{"formula": "monoclinic ScIn3S6", "sg": "Pm", "xc": "r2SCAN+rVV10", "theoretical band gap [eV]": 1.66}
{"formula": "orthorhombic Cs5GeP3", "sg": "Pnma", "xc": "hybrid DFT (HSE06)", "theoretical band gap [eV]": 1.52}
{"formula": "monoclinic KCu(HSeO3)2Cl", "sg": "P2/c", "xc": "r2SCAN+U", "theoretical band gap [eV]": 2.16}
{"formula": "tetragonal Sc2MgSiC", "sg": "P4/mmm", "xc": "hybrid DFT (HSE06)", "theoretical band gap [eV]": 0.00}
{"formula": "rhombohedral Y2Co15Ni2", "sg": "R-3m", "xc": "DFT (r2SCAN)", "theoretical band gap [eV]": 0.00}
{"formula": "rhombohedral ordered GeAs0.5P0.5", "sg": "R3m", "xc": "hybrid DFT (HSE06)", "theoretical band gap [eV]": 1.16}
{"formula": "CdGa2SnO6", "sg": "P-3m1", "xc": "r2SCAN+D3(BJ)", "theoretical band gap [eV]": 0.00}
{"formula": "orthorhombic TlCuSc2S4", "sg": "Cmcm", "xc": "DFT (r2SCAN)", "theoretical band gap [eV]": 0.68}
{"formula": "monoclinic NiRhO4", "sg": "P2/m", "xc": "hybrid DFT (HSE06)", "theoretical band gap [eV]": 0.00}
{"formula": "gamma-CuMoO4", "sg": "P-1", "xc": "hybrid DFT (HSE06)", "theoretical band gap [eV]": 3.40}
{"formula": "RuIr3", "sg": "Cmmm", "xc": "WC", "theoretical band gap [eV]": 0.00}
{"formula": "rhombohedral K3Mn2O8", "sg": "R-3m", "xc": "DFT (r2SCAN)", "theoretical band gap [eV]": 0.00}
{"formula": "CaCuCrTe3", "sg": "P21/m", "xc": "hybrid DFT (HSE06)", "theoretical band gap [eV]": 0.47}
{"formula": "monoclinic Y3Ag2Ga4", "sg": "C2/m", "xc": "DFT (r2SCAN)", "theoretical band gap [eV]": 0.00}
{"formula": "C15H17N3O4S", "sg": "P21", "xc": "hybrid DFT (HSE06)", "theoretical band gap [eV]": 3.91}
{"formula": "monoclinic Pd(SO4)2", "sg": "C2/m", "xc": "r2SCAN+rVV10", "theoretical band gap [eV]": 1.58}
{"formula": "tetragonal Sr2ScO3F", "sg": "P4/nmm", "experiment": "Sr2ScO3F (K2MgF4-type layered perovskite, I4/mmm): band gap 5.38 eV (powder, diffuse reflectance spectroscopy)", "xc": "hybrid DFT (HSE06)", "theoretical band gap [eV]": 5.22}
{"formula": "AgNbO3", "sg": "Pbcm", "case": "on the r2SCAN structure", "experiment": "band gap 2.8 eV (polycrystal, UV-vis absorption)", "xc": "B3LYP", "theoretical band gap [eV]": 3.52}
{"formula": "quartz-type aluminum arsenate", "xc": "hybrid DFT (HSE06)", "theoretical band gap [eV]": 6.32}
{"formula": "trigonal Lu2CI2", "sg": "P-3m1", "xc": "hybrid DFT (HSE06)", "theoretical band gap [eV]": 1.06}
{"formula": "rhombohedral ordered K1.5Li1.5P", "sg": "R-3m", "xc": "LC-ωPBE+SOC", "theoretical band gap [eV]": 6.21}
{"formula": "tetragonal ordered BaPbHf0.5Zr1.5O6", "sg": "P-4m2", "xc": "evGW@r2SCAN", "theoretical band gap [eV]": 3.78}
{"formula": "monoclinic La8Ag2Au", "sg": "C2/m", "xc": "DFT (r2SCAN)", "theoretical band gap [eV]": 0.00}
{"formula": "rhombohedral CsTlGa2Br8", "sg": "R-3", "xc": "hybrid DFT (HSE06)", "theoretical band gap [eV]": 4.38}
{"formula": "monoclinic C16H6S6", "sg": "C2/c", "xc": "HSE06+D3(BJ)", "theoretical band gap [eV]": 2.18}
{"formula": "trigonal RbLiZnF6", "sg": "P312", "case": "-0.75% [0001] uniaxial strain", "xc": "hybrid DFT (HSE06)", "theoretical band gap [eV]": 0.00}
{"formula": "orthorhombic Ga2Sn2S5", "sg": "Pna21", "experiment": "Ga2Sn2S5 (orthorhombic): band gap 2.02 eV", "xc": "r2SCAN0", "theoretical band gap [eV]": 3.23}
{"formula": "monoclinic Am2O2(SO4)", "sg": "C2/c", "xc": "DFT (r2SCAN)", "theoretical band gap [eV]": 0.00}
{"formula": "RbAgGa2Cl8", "sg": "P-3", "xc": "hybrid DFT (HSE06)", "theoretical band gap [eV]": 4.61}
{"formula": "trigonal SnSiTe3", "sg": "P-31m", "xc": "r2SCAN+rVV10", "theoretical band gap [eV]": 0.00}
{"formula": "rhombohedral ordered Cd0.2Zn0.8Se0.4Te0.6", "sg": "R3m", "xc": "DD-RSH-CAM", "theoretical band gap [eV]": 1.90}
{"formula": "triclinic YbSe4Br6", "sg": "P-1", "xc": "r2SCAN+rVV10", "theoretical band gap [eV]": 0.00}